{"compound": "La₃I₅", "space_group": "C2/m", "method": "r²SCAN+rVV10", "highest magnetic moment on any atom [μ_B]": 0.13, "μ_0M_s [T]": 0.02, "magnitude of the spin polarisation of the Fermi-level density of states [%]": 22}
{"compound": "LaFeAs₂", "space_group": "P2₁/m", "method": "r2SCAN meta-GGA", "remark": "the magnetic order is undecided", "highest magnetic moment on any atom [μ_B]": 3.02, "μ_0M_s [T]": 0.42, "magnitude of the spin polarisation of the Fermi-level density of states [%]": 51, "FM stabilisation energy against the most favourable competing order [meV per magnetic atom]": 1}
{"compound": "Eu2IBrF2", "space_group": "Pmma", "method": "r²SCAN+rVV10", "highest magnetic moment on any atom [μ_B]": 6.77, "μ_0M_s [T]": 1.15, "FM stabilisation energy against the most favourable competing order [meV per magnetic atom]": 0.0}
{"compound": "Zr₂ReCo₃", "space_group": "C2/m", "method": "r2SCAN meta-GGA", "highest magnetic moment on any atom [μ_B]": 1.54, "μ_0M_s [T]": 0.20, "magnitude of the spin polarisation of the Fermi-level density of states [%]": 7, "FM stabilisation energy against the most favourable competing order [meV per magnetic atom]": -5}
{"compound": "Ti₆AlSnH₂", "space_group": "Fm3̄m", "method": "r2SCAN meta-GGA", "remark": "the magnetic order is undecided", "highest magnetic moment on any atom [μ_B]": 0.08, "μ_0M_s [T]": 0.08, "magnitude of the spin polarisation of the Fermi-level density of states [%]": 10, "FM stabilisation energy against the most favourable competing order [meV per magnetic atom]": 0.8}
{"compound": "perovskite GdTiO₃", "method": "r2SCAN meta-GGA", "highest magnetic moment on any atom [μ_B]": 6.80, "μ_0M_s [T]": 1.19, "FM stabilisation energy against the most favourable competing order [meV per magnetic atom]": -35, "measured": "saturation moment per atom = 1.216 μB (single crystal, 5 K, vibrating-sample magnetometry at 9 T)"}
{"compound": "YMn2PN", "space_group": "Cmcm", "method": "r2SCAN meta-GGA", "highest magnetic moment on any atom [μ_B]": 2.74, "μ_0M_s [T]": 0.00, "magnitude of the spin polarisation of the Fermi-level density of states [%]": 0.0, "FM stabilisation energy against the most favourable competing order [meV per magnetic atom]": -191}
{"compound": "AgNi₂Cl₆", "space_group": "C2/m", "method": "r2SCAN meta-GGA", "remark": "the magnetic order is undecided", "highest magnetic moment on any atom [μ_B]": 1.60, "μ_0M_s [T]": 0.00, "magnitude of the spin polarisation of the Fermi-level density of states [%]": 0.0, "FM stabilisation energy against the most favourable competing order [meV per magnetic atom]": -4}
{"compound": "Cr₂VO₅", "space_group": "Cc", "method": "r²SCAN+U", "highest magnetic moment on any atom [μ_B]": 2.44, "FM stabilisation energy against the most favourable competing order [meV per magnetic atom]": 2.2}
{"compound": "CaFe₂AsN", "space_group": "Cmcm", "method": "r2SCAN meta-GGA", "highest magnetic moment on any atom [μ_B]": 2.48, "μ_0M_s [T]": 0.00, "magnitude of the spin polarisation of the Fermi-level density of states [%]": 0.0, "FM stabilisation energy against the most favourable competing order [meV per magnetic atom]": -365}
{"compound": "CaCu₃O₄", "space_group": "Pm3̄n", "method": "r2SCAN meta-GGA", "highest magnetic moment on any atom [μ_B]": 0.51, "μ_0M_s [T]": 0.00, "FM stabilisation energy against the most favourable competing order [meV per magnetic atom]": -45.6}
{"compound": "KV₂O₄", "space_group": "C2/m", "method": "r2SCAN meta-GGA", "remark": "the magnetic order is undecided", "highest magnetic moment on any atom [μ_B]": 1.15, "μ_0M_s [T]": 0.37, "magnitude of the spin polarisation of the Fermi-level density of states [%]": 100, "FM stabilisation energy against the most favourable competing order [meV per magnetic atom]": 0.0}
{"compound": "U₄Al₂C₃", "space_group": "P4/mmm", "method": "GGA-PBE", "highest magnetic moment on any atom [μ_B]": 2.21, "μ_0M_s [T]": 0.00, "magnitude of the spin polarisation of the Fermi-level density of states [%]": 0.0, "FM stabilisation energy against the most favourable competing order [meV per magnetic atom]": -4}
{"compound": "Cr2SnO6", "space_group": "P42/mnm", "method": "r2SCAN meta-GGA", "highest magnetic moment on any atom [μ_B]": 1.80, "μ_0M_s [T]": 0.50, "magnitude of the spin polarisation of the Fermi-level density of states [%]": 100, "FM stabilisation energy against the most favourable competing order [meV per magnetic atom]": 36}
{"compound": "CdMn₄Se₅", "space_group": "I4̄", "method": "r²SCAN+rVV10", "highest magnetic moment on any atom [μ_B]": 4.23, "μ_0M_s [T]": 0.00, "FM stabilisation energy against the most favourable competing order [meV per magnetic atom]": -114.3}
{"compound": "wurtz-kesterite Li₂CoSnS₄", "method": "GGA-PBE", "highest magnetic moment on any atom [μ_B]": 2.16, "μ_0M_s [T]": 0.00, "FM stabilisation energy against the most favourable competing order [meV per magnetic atom]": -3}
{"compound": "CrReO₅", "space_group": "P4/n", "method": "r2SCAN meta-GGA", "highest magnetic moment on any atom [μ_B]": 2.08, "μ_0M_s [T]": 0.00, "magnitude of the spin polarisation of the Fermi-level density of states [%]": 0.0, "FM stabilisation energy against the most favourable competing order [meV per magnetic atom]": -112}
{"compound": "MgFeMo₂O₈", "space_group": "C2/m", "method": "r²SCAN+U", "remark": "the magnetic order is undecided", "highest magnetic moment on any atom [μ_B]": 3.46, "μ_0M_s [T]": 0.29}
{"compound": "KCrCl₂", "space_group": "I4/mcm", "method": "r²SCAN+U", "highest magnetic moment on any atom [μ_B]": 4.07, "μ_0M_s [T]": 0.00, "FM stabilisation energy against the most favourable competing order [meV per magnetic atom]": -65.2}
{"compound": "Na₈Fe₃S₈", "space_group": "C2", "method": "GGA-PBEsol", "remark": "the magnetic order is undecided", "highest magnetic moment on any atom [μ_B]": 2.88, "μ_0M_s [T]": 0.00, "magnitude of the spin polarisation of the Fermi-level density of states [%]": 0.0, "FM stabilisation energy against the most favourable competing order [meV per magnetic atom]": -144}
{"compound": "Li₆Mn₄Sb₅", "space_group": "I4̄", "method": "r2SCAN meta-GGA", "highest magnetic moment on any atom [μ_B]": 4.40, "μ_0M_s [T]": 0.65, "magnitude of the spin polarisation of the Fermi-level density of states [%]": 100, "FM stabilisation energy against the most favourable competing order [meV per magnetic atom]": 28}
{"compound": "NaScV₃O₅", "space_group": "Pm", "method": "r²SCAN+U", "highest magnetic moment on any atom [μ_B]": 2.21}
{"compound": "Fe₅Ti₂O₁₀", "space_group": "P1", "method": "r²SCAN+U", "highest magnetic moment on any atom [μ_B]": 3.89, "μ_0M_s [T]": 0.00, "FM stabilisation energy against the most favourable competing order [meV per magnetic atom]": -64}
{"compound": "Pb₇Cu₂O₈Br₂", "space_group": "Cm", "method": "r²SCAN+rVV10", "highest magnetic moment on any atom [μ_B]": 0.60, "μ_0M_s [T]": 0.00, "FM stabilisation energy against the most favourable competing order [meV per magnetic atom]": -4}